Calculated properties

According to r2SCAN, Na4WSe4S (P-1) has a V/N of 28 Å^3/atom.
At the PBEsol+D3(BJ)-ATM level, CO2 (P42/mnm) (at a pressure of 1 GPa) shows a V/N of 13 Å^3/atom. Experiment gives CO2 (Pa-3) at ambient pressure a volume of 14.82 Å³/atom (150 K, diffraction).
At the LDA level, calcite-type GaBO3 shows a V/N of 8 Å^3/atom. When it is measured, the volume is 8.53 Å³/atom (100 K, diffraction).
According to r2SCAN, Zr4Nb2C3Bi3 (C2/c) has a V/N of 18 Å^3/atom.
According to r2SCAN, the hafnium titanium oxide HfTiO4 (Cmmm) has a V/N of 11 Å^3/atom.
According to MACE-MPA-0 (machine-learned potential), Zr2Co2Sn (P4/mbm) has a V/N of 17 Å^3/atom.
According to r2SCAN+rVV10, beta-PbO2 (under uniaxial strain of -1.5% in the [100] direction) (remark: doubtful: the cells may differ in a second way, such as a distortion that only some of them made, so their differences needn't come from the stated change) has a V/N of 14 Å^3/atom. In the lab, unstrained PbO2 (P42/mnm) shows a volume of 13.87 Å³/atom (diffraction).
According to r2SCAN, MnPt3 (I4/mmm) has a V/N of 15 Å^3/atom. In the lab, MnPt3 (Pm-3m) shows a volume of 14.83 Å³/atom (diffraction).
According to r2SCAN, trigonal YOF has a V/N of 13 Å^3/atom. In the lab, it shows a volume of 13.10 Å³/atom (diffraction).
At the r2SCAN+D4 level, CF4 (C2/c) shows a V/N of 13 Å^3/atom. When it is measured, the volume is 13.32 Å³/atom (diffraction).
At the HSE06+D3 level, C6H4BBrO2 (C2/c) (biaxial ε_∥ = -0.75%, (001) plane) shows a V/N of 12 Å^3/atom. In experiments on unstrained C6H4BBrO2 (C2/c), the volume is 12.09 Å³/atom (120 K, diffraction).
At the HSE06 level, RhNiCuGa (F-43m) shows a V/N of 12 Å^3/atom.
At the r2SCAN level, the barium copper oxide Ba3Cu2O6 (I4/mmm) shows a V/N of 15 Å^3/atom.
According to r2SCAN, the cobalt silicide Co3Si5 (C2/m) has a V/N of 12 Å^3/atom.
At the r2SCAN+rVV10 level, Pb4CdS4Se (R3m) shows a V/N of 25 Å^3/atom.
According to r2SCAN, FePd2Pt8 (C2/m) has a V/N of 15 Å^3/atom.
At the r2SCAN+rVV10 level, the copper zinc tin selenide CuZn2SnSe4 (I-42m) shows a V/N of 24 Å^3/atom.
At the PBEsol level, CaTiTa3V2Co2Ru4Sb7 (R3m) shows a V/N of 19 Å^3/atom.
At the r2SCAN level, the Y-Cu compound Y2Cu3 (Cmce) shows a V/N of 19 Å^3/atom.
According to MACE-MPA-0 (machine-learned potential), the Ta-V-Cr compound Ta5VCr2 (I4/mmm) (biaxial ε_∥ = +3%, (110) plane) has a V/N of 17 Å^3/atom.
According to r2SCAN+U, Y2CoGeO6 (P21/c) has a V/N of 11 Å^3/atom.
According to PET-OMat-S (machine-learned potential), Fe2Si8As3P5 (P1) (P1 configuration, 42% heteroatomic pairs) has a V/N of 17 Å^3/atom.
At the r2SCAN level, the titanium rhodium antimonide Ti6RhSb2 (P-62m) shows a V/N of 18 Å^3/atom.
According to r2SCAN, the Ba-Tl compound Ba6Tl5 (Immm) has a V/N of 42 Å^3/atom.
According to r2SCAN+rVV10, Mn2PdBi2 (P3m1) has a V/N of 23 Å^3/atom.
At the r2SCAN+D3(BJ)-ATM level, Rb3CuI2 (Immm) shows a V/N of 47 Å^3/atom.
According to r2SCAN, the thallium copper titanium fluoride TlCuTiF6 (P-31c) has a V/N of 17 Å^3/atom.
According to PET-OMat-S (machine-learned potential), Ge5Si5C2 (Cm) (under uniaxial strain of +0.8% in the [010] direction) has a V/N of 18 Å^3/atom.
According to r2SCAN, the sodium barium vanadium oxide NaBaV3O9 (P-6c2) has a V/N of 17 Å^3/atom.
According to vdW-DF2, the tantalum oxide Ta2O5 (Cmmm) (at a pressure of 4.5 GPa) has a V/N of 14 Å^3/atom. When Ta2O5 (Pmmm) at ambient pressure is measured, the volume is 12.73 Å³/atom (diffraction).
At the PET-OMat-S (machine-learned potential) level, Sr4In2Zn6Sn3Ge5 (Fmm2) shows a V/N of 24 Å^3/atom.
At the r2SCAN+D3(BJ) level, GaCl (Cmcm) (+1.6% uniaxial strain along [001]) (remark: doubtful: it relaxed to a cell whose proportions differ from the given one's by over 8%) shows a V/N of 25 Å^3/atom.